Calculated properties

[GW (G0W0@HSE06)] β-HgS, start: HSE06: calculated band gap = 0.48 eV; vs experimental value: HgS (F-43m): optical gap = 0.54 eV (film, absorption edge from transmission and reflection)
[DFT (r2SCAN)] CuNi2Hf2 in Immm, #71: electrons per atom (filled shells, Hf 5d) = 3.2, band centre from the Fermi level (filled shells, Hf 5d) = -2.51 eV, electrons per atom (filled shells, Ni 3d) = 8.8, band centre from the Fermi level (filled shells, Ni 3d) = -2.51 eV, electrons per atom (filled shells, Cu 3d) = 9.7, band centre from the Fermi level (filled shells, Cu 3d) = -3.38 eV
[DFT (r2SCAN)] GaYLaGe in Amm2, #38: field gradient Vzz (Ga) = -6.17 ×10²¹ V/m², field gradient's asymmetry (Ga) = 0.73, quadrupole coupling size (Ga) = 25.5 MHz, highest NQR line (Ga) = 13.8 MHz, field gradient Vzz (Ge) = -4.99 ×10²¹ V/m², field gradient's asymmetry (Ge) = 0.98
[HSE06 with spin–orbit coupling] La2N2Se in C2/c, #15, holes: Seebeck coefficient at 600 K (doping 1e+18 per cm³) = 672 μV/K, Seebeck coefficient at 600 K (doping 1e+19 per cm³) = 473 μV/K, Seebeck coefficient at 600 K (doping 1e+20 per cm³) = 277 μV/K, Seebeck coefficient at 600 K (doping 1e+21 per cm³) = 101 μV/K